Q: What does HSE06 give for ordered Rb$_{0.5}$Cs$_{0.5}$ScS$_2$ (P-6m2)?
A: The calculated energy band gap is 2.75 eV.

Q: What does r2SCAN give for the yttrium cobalt carbide Y$_2$Co$_2$C$_3$ (P-4m2)?
A: The calculated density is 5.71 g/cm^3, the energy relative to competing phases is 231 meV/atom, the cohesive energy per atom is 5.94 eV atom⁻¹ and the total density of states (TDOS) at E$_F$ is 0.41 per eV per atom.

Q: What does HSE06 give for Pt$_4$Pb intermetallic (I4/m)?
A: The softest optical mode frequency at q = 0 (negative if unstable) is 79.19 1/cm.

Q: What does r2SCAN+U give for the barium manganese tin oxide Ba$_2$MnSnO$_6$ (Fm-3m)?
A: The E$_{hull}$ is 71 meV/atom, the calculated density is 6.97 g/cm^3 and the formation energy per atom including spin-orbit coupling is -2.472 eV atom⁻¹.

Task: estimate the r2SCAN + spin-orbit coupling result for BaLaZnRuO$_6$ (I-4).
Answer: magnetocrystalline anisotropy K 0.13 MJ/m³ and magnetocrystalline anisotropy energy 0.10 meV per magnetic atom

Q: What does r2SCAN give for the rubidium copper plutonium sulfide Rb$_2$Cu$_2$PuS$_4$ (C2/m)?
A: The CBM effective mass is 17.00 m_0.

Q: What does r2SCAN give for the (103) face of SrCaOBrCl (C2/m)?
A: The surface energy per unit area is 0.42 J/m².

Task: estimate the r2SCAN result for BaI2 (Fm-3m).
Answer: cell volume per atom 48.0 A^3/atom
Experimentally, BaI2 (Pnma) has a volume of 42.18 Å³/atom (diffraction).

Task: estimate the r2SCAN + spin-orbit coupling result for electron transport in MgGe$_2$O$_5$ (C2/c).
Answer: highest power factor normalised by the relaxation time at 300 K 2.3 ×10¹⁰ W/(m K² s), highest power factor normalised by the relaxation time at 600 K 6.5 ×10¹⁰ W/(m K² s) and highest power factor normalised by the relaxation time at 900 K 12 ×10¹⁰ W/(m K² s)

Q: What does rMS-RPBEl give for MnFe$_3$Ga$_4$ intermetallic (P4/mmm)?
A: The N(E) within ~0.2 eV of E$_F$ is 0.686 states/eV per atom, the spin polarization ratio near the Fermi energy is -56.49 % and the maximum local spin moment is 2.525 μB.

Q: What does PET-OMat-S (machine-learned potential) give for the iridium cobalt palladium silicide Ir$_2$CoPdSi$_2$ (P3m1) ((0001) plane strained biaxially by -1%)?
A: The cell volume per atom is 13.3 A^3/atom.

Task: estimate the r2SCAN+rVV10 result for ordered TlI$_{0.25}$Cl$_{0.75}$ (Cmmm).
Answer: CBM effective mass 0.37 m_0

Q: What does HSE06 give for Ba3CdTa2O9 (P-3m1)?
A: The calculated energy band gap is 5.16 eV.

Task: estimate the r2SCAN+U result for Co$_3$(C$_2$O$_4$)(SeO$_3$)$_2$ (C2/m).
Answer: Curie–Weiss temperature -59 K

Task: estimate the r2SCAN+rVV10 result for C$_{11}$H$_7$Co$_2$N$_3$O$_7$ (P-1).
Answer: hole effective mass along a direction 3° from [1−11] 25 m_0

Q: What does r2SCAN give for Cu$_3$VTeS$_3$ (R3m)?
A: The strongest infrared line wavenumber is 444 1/cm, the highest infrared intensity among the vibrational modes is 341 km/mol, the IR intensity summed over all modes is 494 km/mol and the max. polar LO freq. is 451 1/cm.

Task: estimate the r2SCAN+U result for the strontium copper rhodium oxide Sr$_7$Cu$_8$RhO$_{16}$ (I4/mmm) (remark: the magnetic order is undecided).
Answer: net magnetization 0.09 Bohr magnetons per atom

Task: estimate the r2SCAN result for ordered ZnS$_{0.5}$Se$_{0.5}$ (P-4m2) ((001) plane strained biaxially by +2.4%).
Answer: static ε$_r$ 9.4

Q: What does r2SCAN+rVV10 give for amorphous Al45Si43P12 oxide (remark: a learned potential made the glass)?
A: The mass density (ρ) is 2.54 g/cm^3.

Q: What does r2SCAN give for BaVS3 (Cmc21)?
A: The Ba 5p electron count per atom (filled states) is 6.0, the centroid of the occupied Ba 5p PDOS (E$_{VBM}$ = 0) is -13.13 eV, the V 3d electron count per atom (filled states) is 3.7, the centroid of the occupied V 3d PDOS (E$_{VBM}$ = 0) is -2.63 eV, the S 3p electron count per atom (filled states) is 4.8 and the centroid of the occupied S 3p PDOS (E$_{VBM}$ = 0) is -2.88 eV.

Q: What does r2SCAN give for 21R-SiC (R3m) (remark: signs depend on the cell's orientation)?
A: The ionic contribution to the clamped EO tensor element r$_{33}$ is 0.66 pm/V, the ionic contribution to the clamped EO tensor element r$_{13}$ is -0.25 pm/V, the ionic contribution to the clamped EO tensor element r$_{51}$ is -0.25 pm/V and the ionic contribution to the clamped EO tensor element r$_{22}$ is 0.05 pm/V.

Q: What does r2SCAN with HSE06 band edges give for an Al-on-Ge substitution (AlGe) in ordered MgSn$_{0.5}$Ge$_{0.5}$N$_2$ (Pmn2$_1$) (remark: further charges may be stable)?
A: The ZPL of the conduction-band-to-defect transition (initial charge state 0) is 1.82 eV, the Franck-Condon shift d$_{FC}$ for capture of an electron by a center of charge 0 is 0.50 eV, the average phonon energy ⟨ħω⟩ for electron trapping at a defect of charge 0 is 60 meV, the lower limit of the Huang-Rhys parameter for electron capture at q = 0 is 8.3, the classical barrier for nonradiative electron capture in the 0 charge state is 0.87 eV and the vertical emission energy for radiative electron capture by the 0 state is 1.32 eV.

Task: estimate the r2SCAN + spin-orbit coupling result for YNi$_4$Rh intermetallic (Cmmm).
Answer: magnetocrystalline anisotropy K 0.53 MJ/m³, magnetocrystalline anisotropy energy 0.055 meV per magnetic atom, magnetic anisotropy field H$_K$ 4.3 T, magnetic hardness parameter κ 2.64, upper bound on (BH)_max 19 kJ/m³ and total spin magnetisation (μ₀M_spin) 0.31 T

Q: What does PBEsol give for Al4N3P (P3m1)?
A: The softest optical mode frequency at q = 0 (negative if unstable) is 98.43 1/cm.